First-principles data

compound  space group  system  method  volume [Å³/atom]  lab value
HfTiC2  R-3m  -  r2SCAN  11.3  -
TaMnCoAl  F-43m  -  PBEsol  12.7  -
Nb2Co2GaBi  I-42d  -  r2SCAN  16.9  -
Ga3PdNi2Mg3  No. 174  -1% uniaxial strain along [11-20]  r2SCAN  14.9  -
AuBi  P63/mmc  -  PET-OMat-S (machine-learned potential)  26.3  -
GeSc2S2Te2  No. 25  at 0.5 GPa  r²SCAN+D3(BJ)  24.5  -
Ag2Co3Rh  No. 38  -  r2SCAN  13.7  -
In4P3As  Pmm2  -  HSE06  26.3  -
SnGaIr2  No. 187  -  r2SCAN  17.9  -
Bi4Mg5Ca  No. 164  -  r²SCAN+rVV10  28.6  -
LiAlCl4  I-4  -  r2SCAN  26.9  LiAlCl4 (P21/c): volume 24.63 Å³/atom (diffraction)
GaBr2F  Pnna  -  r²SCAN+rVV10  28.4  -
CaAu3Ga2  Cmmm  -  vdW-DF3-opt2  19.5  -
Y5Ca3S8  No. 166  -  r2SCAN  21.6  -
Ag8Cr  No. 139  -  HSE06  17.7  -
Ga2ZnGeAs4  No. 121  -  HSE06+D3  21.9  -